First-principles data

IrRh in P4/mmm was studied in PBEsol, where its mean linear expansion coefficient α at 300 K equals 6.787 ×10⁻⁶ K⁻¹, its Gruneisen gamma at 300 K equals 2.393, its Cp at 300 K equals 49.50 J/(mol K) and its absolute entropy at 298.15 K equals 65.64 J/(mol K).

Ti3SnH2 in P42/mmc (double counting: fixed, kelvin: 600) was studied in PBEsol+DMFT at 600 K with a fixed double counting, where its percentage of magnetic-ion-derived states at the poorer edge of the DMFT gap Eg, reported as 0 if Eg is zero or set by a wide band equals 0.0 % and its electronic heat capacity coefficient by DMFT equals 18.6 mJ/(mol K²).

LuVB4 in Cmmm was studied in PET-OMat, by thermodynamic integration, where its Tm (universal MLIP) equals 2516 K, its ΔH_fus (uMLIP) equals 305.4 kJ/mol and its volume change on fusion calculated with a universal interatomic potential equals 14.9 %.

Within a learned potential, harmonic, at constant volume, on a structure that the potential relaxed and DFT didn't, Li8Y in I4/mmm (element: Y) is found to have a constant-volume heat capacity CV at 298 K (MLIP, harmonic approximation) of 205.2 J/(mol K).

PdAsS in P213 was studied in PET-OMAD-S (machine-learned potential), where its softest optical mode frequency at q = 0 (negative if unstable) equals 89.61 1/cm, its mean linear expansion coefficient α at 300 K equals 8.788 ×10⁻⁶ K⁻¹, its Gruneisen gamma at 300 K equals 1.316, its Cp at 300 K equals 69.84 J/(mol K) and its absolute entropy at 298.15 K equals 90.81 J/(mol K).

Within r²SCAN with the coupling to phonons, AuCu3-type LuGa3 is found to have an electronic heat capacity coefficient γel (r2SCAN functional) of 6.48 mJ/(mol K²). Experiment gives it a Sommerfeld coefficient of 8.52 mJ/(mol K²) (below 8 K, from the heat capacity, on a single crystal).

Within PBEsol with the coupling to phonons, TlBi2 in Cmmm is found to have a Sommerfeld constant γ of 7.13 mJ/(mol K²). Experiment gives TlBi2 (P6/mmm) a Sommerfeld coefficient of 8.64 mJ/(mol K²) (below 4 K, by relaxation calorimetry, on a polycrystal).

Within PBEsol, Li2RhIn in F-43m is found to have a softest optical mode frequency at q = 0 (negative if unstable) of 165.3 1/cm, a mean linear expansion coefficient α at 300 K of 14.42 ×10⁻⁶ K⁻¹, a Gruneisen gamma at 300 K of 1.399, a Cp at 300 K of 91.00 J/(mol K) and an absolute entropy at 298.15 K of 115.76 J/(mol K).